First-principles data

We ran r²SCAN on Hf1 O4 V1(010) surface in P2/c, monoclinic (15.3 Å thick) and found that its largest local magnetic moment (spin contribution) is 0.877 μB.
As measured, Mn3V2O8 (Cmce) has an ordered moment of 3.9 μB (for Mn, 3.04 K, neutron powder diffraction). We ran PBE0 on manganese orthovanadate in P-1, triclinic and found that its largest local magnetic moment (spin contribution) is 4.535 μB.
We ran LDA on the (100) surface of LiFeCl4 in I-4 (11.1 Å film) and found that its largest local magnetic moment (spin contribution) is 3.736 μB.
We ran PBEsol+U on potassium hypomanganate in I-42m, tetragonal and found that its largest local magnetic moment (spin contribution) is 1.891 μB.
When unstrained MnO (NaCl type, rhombohedrally distorted, R-3m) is measured, the ordered moment is 4.7 μB (for Mn). We ran PBEsol+U on manganese monoxide in R-3m, rhombohedral ((0001) in-plane biaxial strain of -3.6%) and found that its largest local magnetic moment (spin contribution) is 4.417 μB.
When Cd1 Co2 F6 in P-31m, trigonal is calculated with HSE06, the largest local magnetic moment (spin contribution) is 2.738 μB.
Experimentally, MnS (wurtzite, P63mc) has an ordered moment of 5 μB (for Mn). When gamma-MnS in P63mc (spins parallel) is calculated with r²SCAN, the largest local magnetic moment (spin contribution) is 4.310 μB.
We ran SCAN0 on Ba2 Cu1 Ni1 O4 in C2/m, monoclinic and found that its largest local magnetic moment (spin contribution) is 0.685 μB.
When Mo1 Se6 V2 in P-6m2, hexagonal is calculated with r2SCAN+rVV10, the largest local magnetic moment (spin contribution) is 1.120 μB.
When Cr2 Mn1 O8 Zr1 in Cm, monoclinic (in the unit cell of TiCr2MnO8) is calculated with r²SCAN, the largest local magnetic moment (spin contribution) is 2.457 μB.
When Ba1 Co2 F6 in P-31m, trigonal is calculated with PBEsol+U, the largest local magnetic moment (spin contribution) is 2.773 μB.
As measured, unstrained Ni2 O6 Sb1 Sc1 (trigonal corundum-related Ni3TeO6 type, R3) has an ordered moment of 1.87 μB (for Ni, 1.7 K, neutron powder diffraction). We ran r²SCAN on Ni2 O6 Sb1 Sc1 in R3, rhombohedral ((11-20) in-plane biaxial strain of -1.5%) (remark: not the ground state) and found that its largest local magnetic moment (spin contribution) is 1.672 μB, its E_strained − E_unstrained is 4.862 meV per atom and its average in-plane stress (σ_xx + σ_yy)/2 (tensile > 0) is -4.873 GPa.
We ran HSE06+D3(BJ) on C14H10Br4FeS9 in P-1 (at 4 GPa) and found that its largest local magnetic moment (spin contribution) is 3.934 μB.
We ran PBEsol+SOC on the (10-10) surface of Cs2LiCrBr6 in P-3m1 (6.4 Å film) and found that its largest local magnetic moment (spin contribution) is 2.918 μB and its largest orbital moment magnitude on any atom is 0.022 μB.
When K2TiNbO6 in P4mm is calculated with HSE03, the largest local magnetic moment (spin contribution) is 0.452 μB.
When Cr1 S4 Zn2 in I-42m, tetragonal is calculated with HSE06, the largest local magnetic moment (spin contribution) is 2.226 μB.